Simulation summary

Q: What does r2SCAN with HSE06 band edges give for a nitrogen substitutional on germanium in monoclinic Ge₇Si₉ in Pm, #6 (site 1b at 0.38 0.5 1.0)?
A: The (0/1-) level relative to the valence band maximum is 0.56 eV and the (0/1-) level's depth below the conduction band minimum is 0.43 eV.

Task: estimate the HSE12 result for a (001)-oriented surface of tetragonal Rh₃Ti₂ in I4/mmm, #139 (14.9 Å film) (remark: doubtful: it includes the strain energy of another functional's geometry).
Answer: surface energy γ 1.67 J m⁻²

Task: estimate the HSE06 result for YScGeO5 in C2/c.
Answer: computed lowest direct bandgap 5.35 eV and computed band gap with SOC 5.36 eV

Task: estimate the MACE-MPA-0 (machine-learned potential) result for cubic Ca₃GaO in Pm3̄m, #221 (+0.8% biaxial strain in the (001) plane).
Answer: lowest Γ-point phonon frequency excluding acoustic modes (imaginary reported as negative) 90.97 cm-1

Q: What does r2SCAN+U+rVV10 give for monoclinic AgBr₄Cr in P2/m, #10?
A: The formation energy relative to the convex hull is 54 meV/atom and the calculated density is 5.04 g/cm³.

Q: What does HISS give for a (0001)-oriented surface of hexagonal Bi₂CaIn₂ in P6₃/mmc, #194 (9.2 Å film)?
A: The computed E_gap is 0.00 eV.

Task: estimate the r2SCAN+rVV10 result for triclinic C₁₈H₁₄N₂O₄ in P1̄, #2.
Answer: single-crystal elastic constant C44 20.3 GPa, single-crystal elastic constant C55 13.3 GPa, single-crystal elastic constant C66 26.7 GPa, single-crystal elastic constant C14 -10.6 GPa, single-crystal elastic constant C15 2.3 GPa and single-crystal elastic constant C16 -8.6 GPa

Task: estimate the rev-vdW-DF2 result for Hf2TiS6 in P-31m.
Answer: E_form -1.63 eV/atom

Task: estimate the r2SCAN result for Zr3P in Pnma.
Answer: Zr 4d PDOS per atom integrated over occupied states 3.1, band center ε_4d − EF of occupied Zr states -1.66 eV, P 3p PDOS per atom integrated over occupied states 3.7 and band center ε_3p − EF of occupied P states -4.11 eV

Task: estimate the r2SCAN+rVV10 with HSE06 band edges result for a magnesium substitutional on thulium in orthorhombic CsSe₃TmZn in Cmcm, #63 (remark: further charges may be stable; 4f levels left out).
Answer: (0/1-) level relative to the valence band maximum 0.64 eV and (0/1-) level's depth below the conduction band minimum 2.43 eV

Task: estimate the r2SCAN result for hexagonal Cu₂Zn₃Zr in P6/mmm, #191.
Answer: electrical resistivity along the a axis at 300 K 33 μΩ cm and electrical resistivity along the c axis at 300 K 18 μΩ cm

Q: What does r2SCAN give for a (311)-oriented surface of cubic Au₈Hf₇In₈Sc in F4̄3m, #216?
A: The surface energy γ is 1.70 J m⁻².

Q: What does HSEsol give for fcc elemental silver?
A: The unit cell dimension a is 4.070 angstrom.
As measured, it has a = 4.085 Å (fcc).

Q: What does r2SCAN+rVV10 give for TiS3 in Cmcm?
A: The Ti 3d PDOS per atom integrated over occupied states is 2.7, the mean energy of the filled titanium 3d states measured from the valence band edge is -2.76 eV, the S 3p PDOS per atom integrated over occupied states is 4.4 and the mean energy of the filled sulfur 3p states measured from the valence band edge is -3.53 eV.

Q: What does r2SCAN+rVV10 with HSE06 band edges give for a selenium monovacancy in spinel Er₂MgSe₄ (in the growth that favours it most) (remark: further charges may be stable)?
A: The E_f(q = +2, EF = E_VBM) is -1.40 eV, the E_f(q = +1, EF = E_VBM) is 0.47 eV and the E_f(q = 0, EF = E_VBM) is 2.36 eV.

Task: estimate the r2SCAN+U result for Ag2Ni2O5 in Fmmm.
Answer: plasma energy ħω_p 1.60 eV, √⟨v_F²⟩ 1.93 ×10⁵ m/s, resistivity–mean free path product (ρλ) 43.8 ×10⁻¹⁶ Ω m², minimum plasma energy ħω_p 0.82 eV, maximum plasma frequency 2.12 eV and best-axis ρλ 31.4 ×10⁻¹⁶ Ω m²